Simulation summary

Mn4SiB4 [Immm]; r²SCAN; volume 9 Å³ per atom
Nb₃O₇F [Cm, #8]; r²SCAN; powder d 6.41 pm/V; largest d with pump and harmonic polarised alike 12.5 pm/V; Miller ratio 0.099 pm/V
IrSrO₃ [P6₃/mmc, #194]; r²SCAN; volume 13 Å³ per atom
Sr4Pt [Pm-3m]; r²SCAN; colour CIELAB (L*) 84; colour CIELAB (a*) -7; colour CIELAB (b*) 32; colour CIELAB (C*) 33
wurtzite GaSb [P63mc]; PBEsol; transverse speed of sound in a polycrystal 2.322 km/s; elastic Debye temperature 251.3 K [lab value: GaSb (F-43m): transverse speed of sound = 2.52 km/s, Debye temperature = 265 K (bulk value)]
NiSm₂BaO₅ [Immm, #71]; r2SCAN+U; isochoric specific heat at 298 K 0.329 J/(g K)
YZnPS [R-3m]; HSE06; calculated band gap 1.8 eV
pyrite-type OsS₂ [Pa3̄, #205]; r²SCAN; volume 15 Å³ per atom [lab value: volume = 14.79 Å³/atom (diffraction)]
Sn₂RuNiNb₂ [I4̄2d, #122], N replacing Sn; r2SCAN with HSE06 band edges (remark: further charges may be stable); unpaired electrons (charge +1) 0.00; unpaired electrons (charge 0) 1
m-ZrO₂, H in an interstitial position neighboring H in an interstitial position; HSE06; binding energy (positive if they attract) (H_i(+1) + H_i(+1) → H_i–H_i(+2)) -0.12 eV; binding energy (positive if they attract) (H_i(-1) + H_i(+1) → H_i–H_i(0)) 0.87 eV; binding energy (positive if they attract) (H_i(-1) + H_i(-1) → H_i–H_i(-2)) -0.08 eV
Al₂GaP₃ [Cmc2₁, #36]; PET-MAD-S 1.6 (machine-learned potential); formation energy -0.7 eV per atom
spinel Fe₂GeO₄; HSE06; lattice constant a 8.421 Å [lab value: a = 8.405 Å (8 K, synchrotron X-ray powder diffraction)]
HgGeSe [P3m1, #156], n-type carriers; HSE06+SOC; highest power factor over relaxation time (with a coefficient of at least 100 microvolt per K, 600 K) 28 ×10¹⁰ W/(m K² s); highest power factor over relaxation time (with a coefficient of at least 100 microvolt per K, 900 K) 57 ×10¹⁰ W/(m K² s)
CdSbP [P4₁2₁2, #92], temperature: 300; r²SCAN; lattice thermal conductivity in its best direction at 300 K by the Boltzmann equation in r2SCAN 3.85 W/(m K); mean lattice thermal conductivity with one isotope of each element at 300 K by the Boltzmann equation in r2SCAN 3.85 W/(m K); share of the heat-carrying phonons' scattering that is by four-phonon collisions at 300 K by the Boltzmann equation in r2SCAN 8.5 %; free path beyond which half of the heat is carried at 300 K by the Boltzmann equation in r2SCAN 228.3 nm; lattice thermal conductivity along a at 300 K by the Boltzmann equation in r2SCAN 3.85 W/(m K); lattice thermal conductivity along b at 300 K by the Boltzmann equation in r2SCAN 3.85 W/(m K)
Pb₂Pt₅Hf [I4/mmm, #139]; r²SCAN; bulk modulus 164 GPa
CrFeMnO₄ [P4₁22, #91]; r2SCAN+U; gap slope with pressure -9.3 meV/GPa; calculated gap slope with log volume 1.67 eV; calculated least direct gap slope with log volume 1.81 eV; log moment slope with log volume 0.20; hydrostatic bulk modulus 181 GPa
Li2C2O4 [P21/c], holes; r2SCAN+SOC; Seebeck coefficient at 900 K (doping 1e+18 per cm³) 871 μV/K; Seebeck coefficient at 900 K (doping 1e+19 per cm³) 672 μV/K; Seebeck coefficient at 900 K (doping 1e+20 per cm³) 474 μV/K; Seebeck coefficient at 900 K (doping 1e+21 per cm³) 274 μV/K
Al₂GaAg₃ [Pmmn, #59]; r²SCAN; shear modulus 39.6 GPa; Young's modulus 105 GPa; Poisson ratio 0.32; density 7.50 g/cm³; hydrostatic bulk modulus 97.0 GPa; universal anisotropy index 0.17
Co₁.₅Ir₀.₅Al₉ [P2₁/c, #14], random-alloy phase; r²SCAN; formation energy -0.3 eV per atom
MnFr₂I₆ [Fm3̄m, #225]; r2SCAN+U+rVV10; reflectance (450 nm) 9 %; reflectance (550 nm) 12 %; reflectance (633 nm) 6 %; reflectance (650 nm) 5 %
Ba2ZrSnO6 [P4/mmm]; PET-MAD-S 1.6+D3(BJ) (machine-learned potential); elastic constant C44 95.45 GPa; Poisson's ratio (Hill average) 0.229; longitudinal speed of sound in a polycrystal 6.627 km/s; transverse speed of sound in a polycrystal 3.931 km/s; elastic Debye temperature 533.1 K
PbCs₂Br₃Cl [Immm, #71]; r2SCAN+rVV10 shifted to the HSE06 gap; onset of direct absorption at 1 per μm 2.90 eV; calculated onset above band gap 0.00 eV; onset of direct absorption at 10 per μm 3.72 eV; direct absorption at 589 nm 0.00 per μm; efficiency of an ideal solar cell 0.5 μm thick by direct absorption 5.8 %
Ga₂Rh₅Fe [I4/mmm, #139]; r²SCAN; states at the Fermi level per eV per atom of its element (Fe 3d) 0.40; states at the Fermi level per eV per atom of its element (Rh 4d) 0.82; states at the Fermi level per eV per atom of its element (Ga 4s) 0.035; states at the Fermi level per eV per atom of its element (Ga 4p) 0.13
SnCdAg₂S₄ [Pm, #6]; r2SCAN+SOC (remark: The undoped crystal's own electrons and holes change the coefficient by 10 μV/K or more up to 10²⁰ per cm³ at 300 K, up to 10²⁰ at 600 K and up to 10²⁰ at 900 K, and the second set's often at heavier doping and lower temperature too. Those values, of which some even have their sign reversed, hang on the gap, and on giving electrons and holes the same relaxation time. r2SCAN can close a real gap. HSE06 gives these bands a gap of 0.41 eV); undoped Seebeck coefficient (third, 300 K) -68 μV/K; undoped Seebeck coefficient (third, 600 K) -70 μV/K; undoped Seebeck coefficient (third, 900 K) -55 μV/K
C₁₃H₁₀O₄S₂ [P2₁/m, #11]; r2SCAN+SOC; valence spin splitting 0.00 meV; valence spin splitting coefficient α 0.00 eV Å; conduction spin splitting 0.00 meV; conduction spin splitting coefficient α 0.00 eV Å
ZrLi₂KCsS₄ [P2, #3]; PBEsol; lowest optical phonon at the zone centre (negative if imaginary) 15.99 cm⁻¹; mean electronic relative permittivity 3.822; long-wavelength refractive index (mean over directions) 1.955
Mg4InSn4 [I4/m]; r²SCAN; states at Fermi level with spin-orbit coupling 0.45 per eV per atom
NaCs₂S [P6₃/mmc, #194]; vdW-DF3-opt2; calculated band gap 0.0 eV
CdN₄H₁₂B₆O₁₀ [Fdd2, #43]; r2SCAN+SOC; r2SCAN gap with the coupling 4.93 eV
MoTiB₂ [Amm2, #38]; r²SCAN; states at the Fermi level per eV per atom of its element (Ti 3d) 0.25; states at the Fermi level per eV per atom of its element (Mo 4d) 0.35; states at the Fermi level per eV per atom of its element (B 2p) 0.033
Ir₂VTi₅ [P4̄m2, #115]; r²SCAN; net magnetic moment 0.0 μB per atom
Rb4K2Hg2O [C2/m]; r²SCAN; calculated band gap with spin-orbit coupling 0.00 eV